{"formula": "Y₂ZrNbN₄", "sg": "P2/m", "xc": "r2SCAN", "V/N [Å³ per atom]": 12.7}
{"formula": "HoAu", "sg": "Cmcm", "xc": "r2SCAN", "V/N [Å³ per atom]": 23.1, "measured": "HoAu (Pm-3m): volume = 22.20 Å³/atom (diffraction)"}
{"formula": "La6FeGa2", "sg": "P-62m", "xc": "r2SCAN", "V/N [Å³ per atom]": 29.5}
{"formula": "InGdPtGe₂", "sg": "I-4m2", "xc": "MS-PBEl", "V/N [Å³ per atom]": 20.0}
{"formula": "Sb2Se2S", "sg": "Pnma", "xc": "r2SCAN+rVV10", "V/N [Å³ per atom]": 27.2}
{"formula": "MgHg₃Te₄", "sg": "P-4m2", "xc": "PET-OMat-S (machine-learned potential)", "V/N [Å³ per atom]": 36.3}
{"formula": "ZrTi4Mn", "sg": "P-1", "xc": "r2SCAN+rVV10", "V/N [Å³ per atom]": 16.7}
{"formula": "HfZr₂NiRh₂In₃", "sg": "Amm2", "xc": "r2SCAN", "V/N [Å³ per atom]": 18.3}
{"formula": "Sn₂ZrF₈", "sg": "C2/m", "case": "(001) plane strained biaxially by -2.4%", "xc": "rVV10", "V/N [Å³ per atom]": 16.9}
{"formula": "Ba₂Pd₄Ge₃As", "sg": "P-4m2", "xc": "r2SCAN", "V/N [Å³ per atom]": 21.2}
{"formula": "BaBi₂O₆", "sg": "P-31m", "xc": "r2SCAN", "V/N [Å³ per atom]": 17.5}
{"formula": "Si5CGe4", "sg": "R3m", "case": "-2% uniaxial strain along [0001]", "xc": "r2SCAN", "V/N [Å³ per atom]": 18.8}
{"formula": "CsHBr₂", "sg": "I4/mcm", "xc": "PBEsol", "V/N [Å³ per atom]": 33.5}
{"formula": "Ca(SeCN)2", "sg": "C2/c", "xc": "HSE06", "V/N [Å³ per atom]": 19.4}
{"formula": "ScMgNiPd", "sg": "F-43m", "xc": "r2SCAN", "V/N [Å³ per atom]": 15.8}
{"formula": "Ti3Ga", "sg": "Pm-3n", "xc": "r2SCAN", "V/N [Å³ per atom]": 16.2, "measured": "Ti3Ga (P63/mmc): volume = 16.54 Å³/atom (diffraction)"}
{"formula": "GeSi₃", "sg": "P2/m", "xc": "r2SCAN+rVV10", "V/N [Å³ per atom]": 20.6}
{"formula": "Ti₂N₂O", "sg": "I4/mmm", "xc": "PBEsol", "V/N [Å³ per atom]": 14.0}
{"formula": "theta-Al₂Cu", "sg": "I4/mcm", "xc": "LDA", "V/N [Å³ per atom]": 14.0, "measured": "volume = 14.96 Å³/atom (diffraction)"}
{"formula": "Hf₆NiGe₂", "sg": "P-62m", "case": "+0.5% strain applied along the [0001] axis", "xc": "PET-OMAD-S (machine-learned potential)", "V/N [Å³ per atom]": 18.6}
{"formula": "MnAu9Cu2", "sg": "P4/mmm", "xc": "r2SCAN", "V/N [Å³ per atom]": 16.5}
{"formula": "MnNb3O8", "sg": "Cm", "xc": "r2SCAN+U", "V/N [Å³ per atom]": 13.7}
{"formula": "MgCdSeTe", "sg": "R3m", "case": "external pressure of 4 GPa", "xc": "PET-OMat-S (machine-learned potential)", "V/N [Å³ per atom]": 29.0}
{"formula": "IrCuZn₂", "sg": "P4/mmm", "xc": "r2SCAN", "V/N [Å³ per atom]": 13.0}
{"formula": "Bi₃AsSe₃Te₃", "sg": "R3m", "xc": "rVV10", "V/N [Å³ per atom]": 31.2}
{"formula": "Sc5Mg2Rh2Ag", "sg": "P4/mbm", "xc": "r2SCAN", "V/N [Å³ per atom]": 21.2}
{"formula": "TaMoN", "sg": "P4/nmm", "xc": "r2SCAN", "V/N [Å³ per atom]": 12.3, "measured": "volume = 12.34 Å³/atom (diffraction)"}
{"formula": "SnMgSeTe", "sg": "P6₃mc", "xc": "PET-OMat-S (machine-learned potential)", "V/N [Å³ per atom]": 32.4}
{"formula": "HgSnSe", "sg": "Cmme", "xc": "r2SCAN+SOC", "V/N [Å³ per atom]": 27.2}
{"formula": "Pd5P", "sg": "C2/m", "xc": "r2SCAN", "V/N [Å³ per atom]": 14.9}
{"formula": "ScHfFe₄", "sg": "F-43m", "xc": "r2SCAN", "V/N [Å³ per atom]": 14.5}
{"formula": "BaCuScTe₃", "sg": "P2₁/m", "xc": "r2SCAN+rVV10", "V/N [Å³ per atom]": 30.2}